K2U3O8(IO3)4 (P-1): theory against experiment

Volume: calculated: r2SCAN 16.75 Å³/atom | expt.: 16.28 Å³/atom (293 K, diffraction)